Sn(110)/AgScO2(0001) was studied in r2SCAN+rVV10 (remark: this method failed a lab check: work of separation), where its separation work equals 1.89 J/m^2.
Within r2SCAN+rVV10, Tl2AcPuS4 (space group P2/m) is found to have a number of electrons in occupied 6d states per Pu atom of 2.0, a number of electrons in occupied 5f states per Pu atom of 5.3, a normalized first moment of the occupied Pu 5f projected density of states about the VBM of -0.69 eV, a number of electrons in occupied 3p states per S atom of 4.6 and a normalized first moment of the occupied S 3p projected density of states about the VBM of -2.69 eV.
olivine Mn2GeS4(121) (top layer S, then 2 S) was studied in DFT-r2SCAN, where its unoccupied surface-state depth (Ec − Ess) equals 0.93 eV and its isotropic part of the surface stress tensor (positive for tension) equals 1.3 N/m.
Zr4GeAs (space group P4/mcc) was studied in DFT-r2SCAN, where its unscreened intraband plasma energy equals 3.43 eV, its lowest principal unscreened plasma frequency equals 2.02 eV, its energy of the lowest plasmon mode equals 17.66 eV, its solar absorptance at zero transmittance equals 44 %, its visible light transmittance of a 10 nm film equals 24 % and its hyperbolic bandwidth equals 0.00 eV.
Within r2SCAN+D4, CaIrO3 (space group Cmcm) is found to have a bulk elastic modulus of 183 GPa. In the lab, it shows a bulk modulus of 181 GPa (single crystal, single-crystal compression to 8 GPa).
Within DFT-r2SCAN, a neutral carbon vacancy (V_C) in LaNi2B2C (space group I4/mmm, no. 139) (C-rich) is found to have a defect formation energy (no ionic relaxation) of 1.45 eV and a change in total magnetization of 0.0 Bohr magnetons.
Within DFT-HSE06, Mg on Cu's site in AgCuGa2O4 (space group P-6m2) is found to have a charge-state transition level (+/0) referenced to the VBM of 1.58 eV and a charge-state transition level (+/0) under the CBM of 0.06 eV.
Within DFT-r2SCAN, TiZnGaAl (space group Pmmm, no. 47) is found to have a shear modulus G of 84.9 GPa, a tensile modulus of 205 GPa, a transverse contraction ratio of 0.21, a volumetric mass density of 5.85 g/cm^3, a bulk modulus B of 118 GPa and an AU of 0.01.
Within DFT-r2SCAN, Ba2YPdO6 (space group Fm-3m) is found to have a shear modulus G of 75.0 GPa, a tensile modulus of 191 GPa, a transverse contraction ratio of 0.27, a volumetric mass density of 6.47 g/cm^3, a bulk modulus B of 141 GPa and an AU of 0.36.
Within r2SCAN+rVV10, MgMn3Te4 (space group P4/nmm, no. 129) is found to have a net magnetization of 0.00 μ_B/atom.
Within r2SCAN+D3(BJ), ZrTe2 (space group R-3m) is found to have a N(E) within ~0.2 eV of EF of 0.214 states/eV per atom, a Fermi-surface average of vF of 4.303 10⁵ m/s, an arithmetic mean of the Voigt and Reuss shear moduli of 12.86 GPa, a VRH-averaged elastic modulus E of 32.94 GPa, a C11 of 69.98 GPa and a C12 of 14.68 GPa.
A boron substitutional on aluminum (B_Al) in wurtzite AlN was studied in DFT-HSE06, where its total magnetic moment in charge state +1 equals 1 Bohr magnetons and its total magnetic moment in charge state 0 equals 0 Bohr magnetons.
MgNiO2 (space group R-3m) (temperature: 300) was studied in Boltzmann equation in the hybrid HSE06 (remark: without scattering by spins), where its orientation-averaged phonon thermal conductivity at 300 K calculated with the HSE06 hybrid functional equals 24.5 W m-1 K-1, its phonon thermal conductivity κph in the direction where it is lowest, from the Boltzmann equation with HSE06 at 300 K equals 21.52 W m-1 K-1 and its lattice thermal conductivity anisotropy ratio κ_max/κ_min at 300 K (BTE, HSE06) equals 1.21.
Na2ZnBr4 (space group Pnma) was studied in r2SCAN and r2SCAN+rVV10, where its highest longitudinal-optic (LO) polar mode frequency equals 249 cm^-1.
Within DFT-HSE06, CrS2 (space group Pa-3, no. 205) is found to have a volume per atom of 16.0 Å^3/atom.
Within DFT-HSE06, TiGe7O16 (space group P2, no. 3) is found to have a calculated Eg of 4.39 eV.